Simulation summary

1. rhombohedral GaNTi<sub>2</sub> (space group R-3m): optB88-vdW volume 13.1 Å³ per atom
2. cubic ordered Mg<sub>0.75</sub>Hg<sub>0.25</sub>S (space group P-43m), at 1 GPa: GAM volume 23.6 Å³ per atom
3. NiAs-type IrSn (space group P6<sub>3</sub>/mmc): revTPSS volume 19.2 Å³ per atom [expt.: volume 19.05 Å³/atom (diffraction)]
4. MgSnZn3O5 (space group Imm2): SevenNet-l3i5 (machine-learned potential) volume 13.5 Å³ per atom
5. monoclinic C<sub>18</sub>H<sub>10</sub>Cl<sub>2</sub>N<sub>2</sub>O<sub>4</sub> (space group P2<sub>1</sub>/c), at 4.5 GPa: rVV10 volume 8.7 Å³ per atom [expt.: C18H10Cl2N2O4 (P21/c) at ambient pressure: volume 10.73 Å³/atom (300 K, diffraction)]
6. orthorhombic Nb<sub>3</sub>W (space group Cmme): r2SCAN volume 17.4 Å³ per atom
7. ThSi2-type barium digermanide (space group I4<sub>1</sub>/amd): r2SCAN-L volume 28.1 Å³ per atom [expt.: volume 27.93 Å³/atom (diffraction)]
8. tetragonal GaTe<sub>4</sub>Y<sub>5</sub> (space group I4/m): r2SCAN+rVV10 volume 28.5 Å³ per atom
9. triclinic C<sub>11</sub>H<sub>15</sub>N<sub>3</sub>O<sub>3</sub>S (space group P-1): r2SCAN+rVV10 volume 8.8 Å³ per atom
10. tetragonal MgPb<sub>2</sub>S<sub>2</sub>Se (space group I4/mmm): PBEsol volume 24.1 Å³ per atom
11. monoclinic AtCdTe (space group C2/m): r2SCAN+rVV10 volume 38.4 Å³ per atom
12. trigonal ordered PtSe<sub>1.5</sub>Te<sub>0.5</sub> (space group P3m1), at 2 GPa: optPBE-vdW volume 21.9 Å³ per atom
13. hexagonal HPaTe (space group P-6m2): r2SCAN volume 20.6 Å³ per atom
14. Fe2ZrO5 (space group Cmcm): r2SCAN+U volume 12.4 Å³ per atom
15. tetragonal Cu<sub>2</sub>MoPd<sub>9</sub> (space group P4/mmm): r2SCAN volume 14.4 Å³ per atom
16. tetragonal B<sub>4</sub>LuRu<sub>4</sub> (space group I4<sub>1</sub>/acd): r2SCAN volume 11.4 Å³ per atom [expt.: volume 11.43 Å³/atom (diffraction)]
17. tetragonal Au<sub>2</sub>InPd (space group I4/mmm): MS1 volume 17.1 Å³ per atom
18. rhombohedral Ba<sub>4</sub>HfIr<sub>3</sub>O<sub>12</sub> (space group R-3m): r2SCAN volume 14.1 Å³ per atom
19. tetragonal Ag<sub>2</sub>CuSn (space group P4/mmm): PET-OMat-S (machine-learned potential) volume 17.9 Å³ per atom
20. Mg8S3Se4Te (space group P4/mmm): LDA volume 19.7 Å³ per atom
21. In4Sb3Bi (space group P-43m): PBEsol+D3 volume 35.1 Å³ per atom
22. orthorhombic Pd<sub>2</sub>SnSr<sub>2</sub> (space group Fdd2): r2SCAN volume 25.9 Å³ per atom
23. rhombohedral AlGa<sub>6</sub>N<sub>3</sub>P<sub>4</sub> (space group R3m): PBEsol volume 16.2 Å³ per atom
24. tetragonal AsAuCeO (space group P4/nmm): r2SCAN volume 17.8 Å³ per atom
25. rhombohedral Cd<sub>3</sub>Hg<sub>2</sub>S<sub>4</sub>Se (space group R3m), +3% (0001) biaxial strain: PET-OMat-S (machine-learned potential) volume 28.2 Å³ per atom
26. hexagonal Rh<sub>3</sub>Ta (space group P6<sub>3</sub>/mmc): LAK volume 15.1 Å³ per atom [expt.: Rh3Ta (Pm-3m): volume 14.38 Å³/atom (diffraction)]
27. tetragonal InRhTi<sub>2</sub> (space group P4/mmm): r2SCAN volume 17.0 Å³ per atom
28. orthorhombic BiCsLi<sub>4</sub>RbSb (space group Pmm2), at 2 GPa: HSE06 volume 28.5 Å³ per atom
29. triclinic C<sub>4</sub>H<sub>4</sub>O<sub>2</sub> (space group P-1): r2SCAN+rVV10 volume 9.6 Å³ per atom [expt.: volume 10.77 Å³/atom (226 K, diffraction)]
30. monoclinic I<sub>4</sub>MgRb<sub>2</sub> (space group P2<sub>1</sub>/m): r2SCAN+rVV10 volume 44.4 Å³ per atom
31. orthorhombic Fr<sub>2</sub>Pt<sub>3</sub>S<sub>4</sub> (space group Fmmm): r2SCAN+rVV10 volume 27.1 Å³ per atom
32. Ge5S4Se (space group R-3m): HSE06 volume 20.2 Å³ per atom